- B3N2P [Imm2]: DFT-r2SCAN V/N 7.7 Å³/atom
- bismuth oxide (Bi₂O₃) [P31c]: HSE06+D3 V/N 15.0 Å³/atom [lab value: Bi2O3 (P-421c): volume = 16.91 Å³/atom (diffraction)]
- silver plumbite (Ag₂PbO₂) [C2/c]: DFT-PBE V/N 18.7 Å³/atom [lab value: volume = 17.30 Å³/atom (diffraction)]
- platinum (Pt): PET-OMAD-S (machine-learned potential) V/N 15.0 Å³/atom [lab value: volume = 15.09 Å³/atom (diffraction)]
- GaI₃Li [P3̄1m]: r²SCAN+rVV10 V/N 34.4 Å³/atom [lab value: GaI3Li (P21/m): volume = 34.32 Å³/atom (diffraction)]
- B₂O₅Si [C2]: DFT-PBE V/N 23.8 Å³/atom
- vacancy-ordered double perovskite cesium hafnium iodide: optB88-vdW V/N 44.4 Å³/atom [lab value: volume = 43.46 Å³/atom (diffraction)]
- NaN3 [R-3m], +2% uniaxial strain along [0001]: DFT-r2SCAN V/N 14.3 Å³/atom
- half-Heusler yttrium platinum antimonide, pressure: 2 GPa: rSCAN V/N 23.4 Å³/atom [lab value: YPtSb (F-43m) at ambient pressure: volume = 23.05 Å³/atom (diffraction)]
- B₂NP [P4̄m2], uniaxial strain ε = +1% along [001]: DFT-PBEsol V/N 8.7 Å³/atom
- CdCrO₇S [P1̄]: DFT-r2SCAN V/N 15.6 Å³/atom
- NaO₆RuTe [R3]: DFT-r2SCAN V/N 11.6 Å³/atom
- DyLaMgS₅Sr [Cmc2₁]: DFT-PBE V/N 23.6 Å³/atom
- alpha-cesium chloride [Pm3̄m], pressure: 4.5 GPa: PET-OMAD-S (machine-learned potential) V/N 28.5 Å³/atom [lab value: CsCl (Pm-3m) at ambient pressure: volume = 34.84 Å³/atom (diffraction)]
- Ni₄Si₃Sn [Pm]: DFT-r2SCAN V/N 13.1 Å³/atom
- MgZnO2 [R-3m]: PET-OMAD-S (machine-learned potential) V/N 9.5 Å³/atom